r2SCAN+rVV10 run on L-cysteine form I (C3H7NO2S) finished: volume per atom = 9.2 A^3/atom; vs experiment: volume 9.40 Å³/atom (30 K, diffraction)
GW (G0W0 from HSE06) run on SrLaVO4 (space group I4mm) finished: calculated smallest valence-to-conduction band separation at the same k-point = 2.43 eV, calculated electronic band gap E_g with SOC included = 2.40 eV, quasiparticle renormalization factor Z at the VBM = 0.76, quasiparticle renormalization factor Z at the CBM = 0.78
r2SCAN+U run on NaMnNpBr6 (space group P-31c) finished: ΔH_f = -1.67 eV per atom
MACE-MPA-0+D3(BJ) (machine-learned potential) run on CaPbCdO2I2 (space group Cm) finished: ΔH_f = -1.67 eV per atom
DFT-r2SCAN run on SrPdZnSi2 (space group I-4m2) finished: average imaginary part of the interband relative permittivity (800–2500 nm) = 19
DFT-r2SCAN run on Ba5In4 (space group C2/m) finished: optical absorption per unit volume of a small spherical particle in water between 400 and 700 nm = 22 μm²/μm³, optical absorption per unit volume of a small spherical particle in water between 700 and 1350 nm = 6.4 μm²/μm³
DFT-r2SCAN run on LaNiAs (space group P6_3/mmc) finished: volume per atom = 20.5 A^3/atom
r2SCAN+rVV10 run on Fm-3m Pt(111) on R-3c NdAlO3(0001) (remark: this method failed a lab check: work of separation) finished: work of separation = 1.21 J m-2
DFT-r2SCAN run on Ti3Zn2O (space group P4_132) finished: Ti magnetic moment = 0.32 μB
DFT (LDA) run on moncheite (platinum ditelluride), -1% strain applied along the [11-20] axis finished: calculated electronic band gap = 0.00 eV; vs experiment: PtTe2 (layered 1T, P-3m1): band gap 0.5 eV (monolayer, scanning tunneling spectroscopy)
r2SCAN+D3(BJ) run on TaCoTe2 (space group P21/c), P substituting for Te (5-fold site), 1 in 16 finished: D(E) averaged from about 0.4 eV below to about 0.4 eV above E_F = 0.684 states/eV per atom
DFT-r2SCAN run on La3Au8In3 (space group Immm) finished: CIELAB lightness L* = 83, colour parameter a* = 1, b* value = 11, C* = 11
DFT-r2SCAN run on NiPd5Te (space group P4/mmm) finished: calculated density = 10.4 g/cm^3
DFT-r2SCAN run on Ir2InB (space group Cmcm), -0.5% strain applied along the [010] axis (remark: doubtful: the average over energy may be far from the value at the Fermi level itself, and can even change the other way) finished: D(E) averaged from about 0.2 eV below to about 0.2 eV above E_F = 0.291 states/eV per atom
DFT-r2SCAN run on YSc2PtGa3Ge2 (space group Amm2) finished: Y-4d N(E_F) per eV per Y atom = 0.54, Sc-3d N(E_F) per eV per Sc atom = 0.71, Pt-5d N(E_F) per eV per Pt atom = 0.31, Ga-4s N(E_F) per eV per Ga atom = 0.096, Ga-4p N(E_F) per eV per Ga atom = 0.23, Ge-4s N(E_F) per eV per Ge atom = 0.062
r2SCAN with HSE06 band edges run on La2W2O9 (space group P-1), point defect H_i, growth conditions giving the lowest defect formation energy finished: formation energy (E_F = E_g/2) = -0.31 eV
DFT-r2SCAN run on La4AgGa3 (space group P4/mmm) (remark: metallic, and in good metals electrons carry most of the heat) finished: B/G = 2.41, longitudinal elastic wave velocity (v_l) = 3.57 km s⁻¹, shear sound velocity = 1.85 km s⁻¹, average sound speed v_avg = 2.07 km s⁻¹, Debye temperature = 205 K, minimum lattice contribution to the thermal conductivity = 0.45 W/(m·K)
HISS run on CeWO4Cl (space group Pc), on the r2SCAN+U structure finished: calculated electronic band gap = 4.07 eV
r2SCAN+U run on V6O11F (space group C2) finished: elastic stiffness C44 = 87.7 GPa, elastic stiffness C55 = 120 GPa, elastic stiffness C66 = 87.8 GPa, elastic stiffness C15 = -29.6 GPa, elastic stiffness C25 = 36.8 GPa, elastic stiffness C35 = -40.5 GPa
DFT-r2SCAN run on Y6TaO12 (space group R-3), point defect S_O (next to 4 Y), 8.33% S doping (remark: doubtful: a label or description may not fit the structure that was computed) finished: mean dopant-site bond length (CN = 4) = 2.578 Å
DFT-r2SCAN run on Hf4NiGa(201) slab (space group P4/mcc) finished: work function = 3.81 eV
r2SCAN+SOC run on zincblende magnesium telluride, conduction-band electrons finished: 600 K Seebeck coefficient when doped to 1e+18 carriers per cubic centimeter = -553 μV/K, 600 K Seebeck coefficient when doped to 1e+19 carriers per cubic centimeter = -358 μV/K, 600 K Seebeck coefficient when doped to 1e+20 carriers per cubic centimeter = -180 μV/K, 600 K Seebeck coefficient when doped to 1e+21 carriers per cubic centimeter = -60 μV/K
PET-MAD-S 1.6 (machine-learned potential) run on bismuth iridate (space group Fd-3m), -0.8% strain applied along the [111] axis finished: volume per atom = 12.6 A^3/atom
r2SCAN+U run on BaMnTeO6 (space group P312) finished: Mn spin moment magnitude (with SOC) = 2.63 μB